Simulation summary

At the r2SCAN+U level, Fr2RbVF6 (space group R-3m) shows a volume of 20 Å³ per atom.

According to r²SCAN, half-Heusler LiAlGe has a volume of 18 Å³ per atom. When LiAlGe (F-43m) is measured, the volume is 17.81 Å³/atom (293 K, diffraction).

At the r²SCAN level, Y4MnN5 (space group Cmcm) shows a volume of 14 Å³ per atom.

At the GGA-PBEsol level, Cs6OPo2 (space group P-3m1) shows a volume of 43 Å³ per atom.

At the HISS level, ScZnGaAl (space group Pmmm) shows a volume of 17 Å³ per atom.

According to HSE, Sr7Mo4O19 (space group C2/m) has a volume of 13 Å³ per atom.

According to SCAN+rVV10, Ag2ZnGeTe4 (space group I-4) has a volume of 30 Å³ per atom.

According to r2SCAN+U, Mn2FeSbO6 (space group P21/c) has a volume of 11 Å³ per atom.

At the r²SCAN level, Nb3Te2 (space group P21/m) shows a volume of 23 Å³ per atom.

According to r²SCAN, hexagonal WC (space group P-6m2) has a volume of 10 Å³ per atom. As measured, WC (P-6m2) has a volume of 10.38 Å³/atom (300 K, diffraction).

According to r2SCAN+rVV10, C6H9Br2IN2 (space group P-1) has a volume of 13 Å³ per atom. As measured, it has a volume of 13.57 Å³/atom (293 K, diffraction).

According to r2SCAN+rVV10, RaSr2Sb2 (space group P-3m1) has a volume of 44 Å³ per atom.